Calculated properties

NaLaScSbO6 (space group Pc) | HSE06 | volume 12.5 Å³ per atom
ordered Cd0.4Hg0.6Te (space group No. 160) | GGA-PBEsol | volume 34.4 Å³ per atom
MgZn3Se2Te2 (space group P3m1) | r²SCAN | volume 26.8 Å³ per atom
SnPbGe2 (space group Pmc21) | HSE06 | volume 30.2 Å³ per atom
RhAu8 (space group No. 139) | r²SCAN | volume 17.1 Å³ per atom
CuMg2IrO6 (space group No. 14) | r2SCAN+U | volume 10.4 Å³ per atom
Sc2In2Se (space group No. 166) | GGA-PBEsol | volume 23.1 Å³ per atom
CaTiSeO6 (space group P312) | HSE06 | volume 12.0 Å³ per atom
TiRuCoGa (space group No. 216) | HISS | volume 12.7 Å³ per atom
Na3N (space group P6/mmm) | r²SCAN | volume 19.9 Å³ per atom [experimental value: Na3N (Pm-3m): volume = 26.37 Å³/atom (293 K, diffraction)]
La2Tc2O7 (space group No. 227) | r²SCAN | volume 13.4 Å³ per atom
CH3N3O2S (space group No. 2) | r2SCAN+D3(BJ) | volume 11.1 Å³ per atom [experimental value: volume = 11.45 Å³/atom (120 K, diffraction)]
CaZn2As2 (space group No. 129) | vdW-DF3-opt2 | volume 20.4 Å³ per atom [experimental value: CaZn2As2 (P-3m1): volume = 21.03 Å³/atom (diffraction)]
La3Cu4Ga7 (space group No. 12) | r²SCAN | volume 18.9 Å³ per atom
CsAgPbF6 (space group No. 149) | AM05 | volume 23.0 Å³ per atom
BaPd6Ga4 (space group No. 187) | r²SCAN | volume 17.2 Å³ per atom
C2N4O4Te3 (space group No. 15), +3% uniaxial strain parallel to [100] | r2SCAN+D3(BJ) | volume 17.9 Å³ per atom
ZrRu2Sn (space group No. 225), -0.5% (001) biaxial strain | HSE06 | volume 16.3 Å³ per atom
BaRuCl6 (space group No. 15) | r2SCAN+rVV10 | volume 26.5 Å³ per atom
Ti8AgPdZn2 (space group I4/mmm), +1% uniaxial strain along [001] | r²SCAN | volume 16.3 Å³ per atom
Ti2CoNi9 (space group No. 123) | r²SCAN | volume 11.2 Å³ per atom
RbNpF6 (space group R-3) | r2SCAN+U | volume 17.2 Å³ per atom
CaScPt2Zn (space group No. 119) | r²SCAN | volume 20.1 Å³ per atom
CaZn (space group No. 221) | PET-OMat-S (machine-learned potential) | volume 25.1 Å³ per atom